First-principles data

Calculations on a (112̄0)-oriented C₂HfSi surface [No. 160] (film thickness 8.3 Å) with HSE06@PBE yield a theoretical lowest direct band-gap energy E_dir of 1.582 eV.
With r²SCAN+rVV10, we obtain for CsTlPbO4 [P2/m] a cell volume per atom of 19.9 Å3/atom.
Calculations on delafossite CuO₂Y [No. 166] with r²SCAN+rVV10 yield a ΔEf of -2.61 eV per atom.
Calculations on BrF₄Rb₅ [No. 166] with r2SCAN meta-GGA yield a ΔEf of -2.66 eV per atom.
Calculations on N substituting for O (4-fold site) in Mn2V2O7 [C2/m] (1 in 21) with r2SCAN meta-GGA yield a total spin moment ms of the cell of 29 Bohr magnetons and a maximum local spin moment of 3.775 Bohr magnetons.
With DFT (PBEsol), we obtain for rock-salt scandium arsenide (biaxial ε∥ = -1.2%, (001) plane) a min. optical phonon freq. at Γ (imag. as negative) of 242.9 cm-1, an ab-plane electron-phonon resistivity at room temperature of 12.76 μΩ-cm, a phonon-limited electrical resistivity ρc at room temperature of 14.08 μΩ-cm, a total EPC strength λ of 0.118 and an average distance an electron travels between collisions at room temperature of 28.66 nm. When unstrained ScAs (Fm-3m) is measured, the resistivity is 219 μΩ cm (powder, 300 K, four-lead).
With r²SCAN+U, we obtain for SrCrF6 [C2/m] a ρ of 4.21 g/cm3 and a decomposition energy (negative if stable) of -62 meV atom⁻¹.
With PET-OMat-S (machine-learned potential), we obtain for RbTe₂Tl [No. 194] (remark: without LO-TO splitting) a top zone-centre optical mode of 103 cm-1.
With DFT (PBE), we obtain for AlB2-type ScB2 [P6/mmm] (at 3 GPa) a cell volume per atom of 9.9 Å3/atom. In experiments on ScB2 (P6/mmm) at ambient pressure, the volume is 10.08 Å³/atom (diffraction).
Calculations on antifluorite lithium oxide (at p = 2 GPa) with DFT-LDA yield a cell volume per atom of 7.4 Å3/atom. Measurements on Li2O (Fm-3m) at ambient pressure find a volume of 8.23 Å³/atom (diffraction).
Calculations on Cr₃O₁₀V₂ [No. 8] with r²SCAN+U yield a ρ of 4.73 g/cm3 and a decomposition energy (negative if stable) of 39 meV atom⁻¹.
With WC, we obtain for potassium tetrabromoplatinate(II) [No. 123] a theoretical energy gap of 1.41 eV.
With HSE06 hybrid DFT, we obtain for C₂InNaO₆ [No. 15] a cell volume per atom of 11.7 Å3/atom.
Calculations on smithsonite (zinc carbonate) [No. 167] with PET-OMAD-S (machine-learned potential) yield a polycrystalline shear modulus in the Voigt-Reuss-Hill approximation of 58.07 GPa, a VRH-averaged elastic modulus E of 151.1 GPa, a c11 of 257.5 GPa, a c12 of 106.8 GPa, a c13 of 72.72 GPa and a c33 of 163.0 GPa.
With r²SCAN+U, we obtain for F₄FeLi [No. 30] a cell volume per atom of 10.7 Å3/atom.
Calculations on Ba2PtH6 [Fm-3m] with r2SCAN meta-GGA yield a theoretical energy gap of 0.00 eV.